Computed values

Formula, Symmetry, Method, Cell volume per atom [Å^3/atom], lab value
Al5Mo, R32, MACE-MPA-0 (machine-learned potential), 15.1, Al5Mo (R-3c): volume = 15.47 Å³/atom (diffraction)
SnGaAg, Fmmm, BEEF-vdW, 23.0, -
Pt2TiW, Cmmm, EAM (force field), 16.4, -
WNpCsO6, Imma, r2SCAN, 17.4, -